Formula; Space group; Case; Theory; Remark; Result; expt.
(11-22) hexagonal Mg3Mo4N8 surface; P6_3/mmc, hexagonal; -; r²SCAN; -; surface energy per unit area 1.93 J/m²; -
Y6P3TeS2; C2/m; -; r²SCAN; -; bulk modulus B 85 GPa; -
tetragonal Cs2KMn2Br7; I4/mmm, tetragonal; -; r²SCAN+U+rVV10 shifted to the HSE06 gap; -; "refractive index n (λ → ∞) 1.81; electronic contribution to the dielectric constant 3.28; index of refraction n for 589 nm light 1.85; birefringence Δn at long wavelengths 0.001; refractive-index anisotropy at 589 nm 0.002; Abbe number V_d 28"; -
PtSi3As2; P1; -; HSE06+SOC; -; "thermoelectric power of the undoped crystal at 600 K with density-of-states scattering -514 uV/K; thermoelectric power of the undoped crystal at 900 K with density-of-states scattering -354 uV/K"; -
tetragonal Ca4GeP4; P4_2/nmc, tetragonal; C-on-P substitution; r²SCAN with HSE06 band edges; further charges may be stable; "transition level ε(+2/0) measured from the VBM 0.17 eV; transition level ε(+2/0) measured down from the CBM 0.64 eV; transition level ε(0/-1) measured from the VBM 0.65 eV; transition level ε(0/-1) measured down from the CBM 0.16 eV"; -
C12H10Cl2N2Zn; P-1; -; r²SCAN+rVV10 shifted to the HSE06 gap; -; "n (λ = 589 nm, E at 30° to a) 1.64; refractive index n at 37° from [010] (λ = 589 nm) 1.94; RI at 589 nm (48° from the c axis) 2.47"; -
trigonal RbMgBiBr6; P312, trigonal; -; r²SCAN; -; lowest zone-centre optic mode frequency (negative when imaginary) 26.61 cm-1; -
Cs4KH5; -; (11-20) film, about 9 Å thick (on the ordered crystal's own axes), with Tl for the outermost Cs; BEEF-vdW; -; EA 2.36 eV; -
monoclinic Al(NH3)2I3; C2/m, monoclinic; -; r²SCAN+rVV10 shifted to the HSE06 gap; -; "refractive index n (λ → ∞) 1.95; electronic contribution to the dielectric constant 3.80; index of refraction n for 589 nm light 2.01; birefringence Δn at long wavelengths 0.190; refractive-index anisotropy at 589 nm 0.219; Abbe number V_d 22"; -
orthorhombic-I ZrO2; Pbca; -; Boltzmann equation in r²SCAN; -; "relative coherence contribution to the lattice thermal conductivity at 300 K (BTE, r2SCAN) 6.04 %; maximum-to-minimum directional phonon thermal conductivity ratio at 300 K from the r²SCAN functional 1.3; r2SCAN phonon thermal conductivity κ_ph in the direction of poorest heat conduction at 300 K 9.40 W/m-K; mean relative phonon linewidth at 300 K (r2SCAN) 1.7 %; Tr(κ_L)/3 at 300 K from DFT (r2SCAN) and the Boltzmann transport equation 10.87 W/m-K"; ZrO2 (fluorite, Fm-3m): thermal conductivity = 2.1 W/(m K)
rhombohedral Nb3C2; R3m, rhombohedral; -; PET-OMAD-S (machine-learned potential); -; average volume per atom 12.8 Å3/atom; -
FeNi2Zn; Pmmm; -; r²SCAN; -; "L* 80; CIELAB red-green coordinate a* 1; b* -1; chroma C* 2"; -
tetragonal LaCu2Zn4; I4/mmm, tetragonal; -; r²SCAN; -; "average QTAIM charge of La 1.32 e; average QTAIM charge of Cu -0.20 e; average QTAIM charge of Zn -0.23 e"; -
monoclinic Li2CuCo2O6; C2/m, monoclinic; -; r²SCAN+U; -; computed energy band gap 0.55 eV; -
monoclinic Tl2Ac2PaS6; C2/m, monoclinic; -; r²SCAN+rVV10; -; "computed E_g (direct) 0.82 eV; computed fundamental gap including spin–orbit effects 0.58 eV"; -
orthorhombic La4AgGaO; Cmcm, orthorhombic; -; r²SCAN; -; "real part of the dielectric function at 633 nm -2.1; absorptive part ε_2 of the complex permittivity for 633 nm light 16"; -
hexagonal Cs3OBr; P6_3/mmc, hexagonal; -; r²SCAN+rVV10; -; E(VB) − E(VB−1) 0.00 eV; -
trigonal Ba2Zn2O2TeSe; P3m1, trigonal; at 300 K; r²SCAN; -; "frequency at which the normalised accumulated lattice thermal conductivity for 100 nm crystallites reaches 50% 57 cm-1; frequency at which the normalised accumulated lattice thermal conductivity for 100 nm crystallites reaches 90% 135 cm-1"; -
orthorhombic La2CuSi; Amm2, orthorhombic; -; r²SCAN; -; bulk modulus B 52 GPa; -
GaPO4; P21; -; HSE06; -; computed energy band gap 6.66 eV; GaPO4 (P3121): band gap = 7.1 eV
(114) tetragonal CrTh2N4 surface; I4/mmm, tetragonal; no spin; PBEsol; -; surface energy per unit area 1.45 J/m²; -
trigonal Ba2CaTe3; P-3m1, trigonal; -; r²SCAN+rVV10; -; "u_rms of Ba along c at 298 K 0.111 angstrom; rms displacement of Ba perpendicular to c at 298 K 0.107 angstrom; u_rms of Ca along c at 298 K 0.112 angstrom; rms displacement of Ca perpendicular to c at 298 K 0.117 angstrom; u_rms of Te along c at 298 K 0.108 angstrom; rms displacement of Te perpendicular to c at 298 K 0.108 angstrom"; -
tetragonal Mg6O5(O2); P4/mmm, tetragonal; -; r²SCAN; -; "volumetric mass density 3.43 g cm⁻³; energy of cohesion 4.89 eV per atom"; -
KHgSbS3; C2/c; (001) surface, ending in K over Sb, from the bulk band edges; r²SCAN+rVV10; -; surface IP 4.48 eV; -